DFT-HSE06 run on Ba3 Dy1 In1 S6 (R-3c) (remark: 4f levels left out) finished: calculated VBM–CBM gap = 3.47 eV
DFT-PBEsol run on Ca3NF3 (Pm-3m) finished: bulk modulus = 81 GPa
DFT-r2SCAN run on O11 Sr1 Ta4 (P6322), Cd(Ta) center (site 2 of 2), site fraction 1/8 finished: calculated largest gap near EF = 3.190 eV, calculated HOMO-LUMO energy gap ΔEHL = 0.000 eV
DFT-r2SCAN run on β-YF3-type samarium trifluoride finished: elastic modulus c11 = 212 GPa, elastic modulus c12 = 95.1 GPa, elastic modulus c13 = 108 GPa, elastic modulus c22 = 243 GPa, elastic modulus c23 = 67.7 GPa, elastic modulus c33 = 166 GPa
DFT-r2SCAN run on Ir1 O4 Rb4 (I4/m) finished: energy above the convex hull = 7 meV/atom, cohesive energy = 3.72 eV per atom, crystal density = 5.28 g/cm³, formation enthalpy with spin-orbit coupling = -1.341 eV per atom
DFT-r2SCAN run on Ca2 Ge3 Pd2 (Cmcm) finished: reflectance (λ = 450 nm) = 44 %, reflectance (λ = 550 nm) = 43 %, reflectance (λ = 633 nm) = 45 %, reflectance (λ = 650 nm) = 46 %
DD-RSH-CAM run on Bi1 O19 Ta7 (P-6c2), Vac(O) center, Wyckoff site 4h, x = 1/3, y = 2/3, z = 0.17 (remark: further charges may be stable) finished: (+2/+1) defect level above the top of the valence band = 3.82 eV, (+2/+1) defect level below the bottom of the conduction band = 1.42 eV, (+1/0) defect level above the top of the valence band = 4.01 eV, (+1/0) defect level below the bottom of the conduction band = 1.23 eV
r²SCAN+rVV10 run on CsCaDyBr6 (P-31c) finished: average volume per atom = 40.2 Å³/atom
r²SCAN+U run on La4 O12 Tc1 Ti2 (R-3) finished: magnetization M = 0.00 μB/atom
r²SCAN+rVV10 run on Ca1 I6 Sb1 Tl1 (P312) finished: effective mass of holes in the a–b plane = 1.0 m₀, hole mass parallel to the c-axis = 1.9 m₀
r²SCAN+U shifted to the HSE06 gap run on Ag2PbFeF8 (P2/m) finished: refractive index in the long-wavelength limit = 2.39, electronic dielectric constant = 5.71, 589 nm refractive index = 1.61, birefringence in the long-wavelength limit = 1.550, 589 nm birefringence = 0.619, direct absorption edge (α = 1 μm⁻¹) = 0.86 eV
DFT-r2SCAN run on Pd1 Sn3 (Cmce), (110)-oriented surface, terminated by half a layer of Sn, with Pd beneath finished: surface energy γ = 0.65 J/m2
r²SCAN+D4 run on HfS2Cl2 (C2/m) finished: lattice thermal conductivity along the a axis at 300 K from the Boltzmann transport equation with r2SCAN = 5.86 W/m·K, κL along b at 300 K (r2SCAN, phonon BTE) = 9.15 W/m·K, κL along c at 300 K (r2SCAN-BTE) = 1.65 W/m·K, τ_4ph⁻¹/τ_tot⁻¹ for heat-carrying modes (r2SCAN-BTE, T = 300 K) = 6.2 %, phonon mean free path at 50% cumulative lattice thermal conductivity at 300 K (BTE, r2SCAN) = 56.5 nm, isotropic average of the lattice thermal conductivity tensor at 300 K without isotopic disorder (phonon Boltzmann equation, r2SCAN meta-GGA) = 5.37 W/m·K
DFT-r2SCAN run on LaLuO3 (lanthanum lutetium oxide) (R-3) finished: elastic modulus c15 = 11.7 GPa
DFT-r2SCAN run on Ca4CrN4 (P-1) finished: elastic modulus c24 = 12.9 GPa, elastic modulus c25 = 17.7 GPa, elastic modulus c26 = 2.6 GPa, elastic modulus c34 = -10.1 GPa, elastic modulus c35 = -8.6 GPa, elastic modulus c36 = -2.9 GPa
r²SCAN+rVV10 run on Bi1 F1 Mg1 O2 (P4mm), temperature: 600 K finished: force from third-order IFCs as % of that from second-order IFCs at classical thermal displacements = 21, percent of heat-carrying phonon scattering due to four-phonon processes = 25, coherences' conductivity κC as a percentage of total lattice thermal conductivity = 11
r²SCAN + spin-orbit coupling run on ordered Rb0.5Li0.5Br (Cmcm), CB electrons finished: 300 K Seebeck coefficient when doped to 1e+18 carriers per cubic centimeter = -370 μV K⁻¹, 300 K Seebeck coefficient when doped to 1e+19 carriers per cubic centimeter = -183 μV K⁻¹, 300 K Seebeck coefficient when doped to 1e+20 carriers per cubic centimeter = -54 μV K⁻¹
vdW-DF3-opt2 run on NbSCl (Pmmn) finished: magnetization M = 0.00 μB/atom
DFT-r2SCAN run on MgSiP2 (Pna21), (110) surface, ending in MgP over Mg, from the bulk band edges finished: conduction band minimum below the vacuum level = 3.30 eV
DFT-r2SCAN run on K4SnO3 (Pbca) finished: energy above the convex hull = 0.0 meV/atom, cohesive energy = 3.38 eV per atom, crystal density = 3.13 g/cm³, formation enthalpy with spin-orbit coupling = -1.478 eV per atom
DFT-PBEsol run on ordered Ba0.5Sr0.5F2 (P4/nmm), 2/2 SL finished: G_Hill = 29.31 GPa, isotropic Young's modulus in the Voigt–Reuss–Hill (VRH) scheme = 76.79 GPa, Poisson's ratio from the Hill-averaged bulk and shear moduli = 0.310, polycrystalline longitudinal elastic wave velocity vl = 4.739 km/s, polycrystalline shear wave velocity = 2.486 km/s, Debye temperature derived from elastic moduli = 318.5 K
DFT-r2SCAN run on Hg1 In4 Pd1 (Imma) finished: crystal density = 8.727 g/cm³, average distance from each atom to its closest neighbor = 2.787 Å, unit-cell parameter a = 9.404 Å, lattice constant b = 13.13 Å, lattice constant c = 9.444 Å
r²SCAN+U run on Ba3Mn2ZrO9 (P63/mmc) finished: first-order pressure coefficient of the electronic gap = 29.9 meV/GPa, calculated hydrostatic deformation potential of the gap (dE_g/dlnV) = -4.32 eV, calculated volume deformation potential of the minimum direct band gap = -4.32 eV, fractional change in magnetic moment per fractional change in volume = 0.43, bulk modulus B = 144 GPa
r²SCAN+U run on Fe1 O4 Rh1 Zn1 (Imma) finished: bulk modulus divided by modulus of rigidity = 3.12, longitudinal sound velocity = 6.61 km/s, shear sound velocity = 3.13 km/s, average sound velocity = 3.52 km/s, ΘD = 474 K, lower limit of lattice thermal conductivity = 1.5 W/m·K
r²SCAN + spin-orbit coupling run on C7H4N3OTl (P-1) (remark: The holes are so heavy that they may hop rather than move in bands, which the calculation assumes) finished: intrinsic electrical conductivity divided by the relaxation time at 900 K = 2.8e-05 ×10¹⁸ per Ω m s
DFT-r2SCAN run on Al7 Cu2 La1 Y2 (R-3m) finished: color coordinate L* = 82, CIELAB red-green coordinate a* = -1, yellowness (b*) = 1, chroma in the CIE L*a*b* colour space = 1
r²SCAN+U+rVV10 run on Br4 O1 Rb1 W1 (C2/m) finished: shortest W–O bond length = 1.90 Å, shortest W–Br bond length = 2.53 Å, shortest Rb–Br bond length = 3.39 Å
HSE06 + spin-orbit coupling run on Ba3 O9 Te2 (P63/mmc), free holes finished: 900 K Seebeck coefficient when doped to 1e+18 carriers per cubic centimeter = 810 μV K⁻¹, 900 K Seebeck coefficient when doped to 1e+19 carriers per cubic centimeter = 612 μV K⁻¹, 900 K Seebeck coefficient when doped to 1e+20 carriers per cubic centimeter = 414 μV K⁻¹, 900 K Seebeck coefficient when doped to 1e+21 carriers per cubic centimeter = 221 μV K⁻¹
rSCAN run on simple cubic elemental bismuth finished: average volume per atom = 34.8 Å³/atom [expt.: Bi (R-3m): volume 34.99 Å³/atom (4 K, diffraction)]
DFT-r2SCAN run on Cu2 Y1 (Imma), Vac(Cu)^× center, μ_Cu at the Cu-rich limit finished: E_form = 1.01 eV
DFT-r2SCAN run on AlH3 (aluminium hydride) (Pnnm), temperature: 300 K finished: force from third-order IFCs as % of that from second-order IFCs at classical thermal displacements = 18, percent of heat-carrying phonon scattering due to four-phonon processes = 17, coherences' conductivity κC as a percentage of total lattice thermal conductivity = 4
DFT-r2SCAN run on Ag5 Au1 Mg4 (C2/m) finished: formation energy = -0.24 eV per atom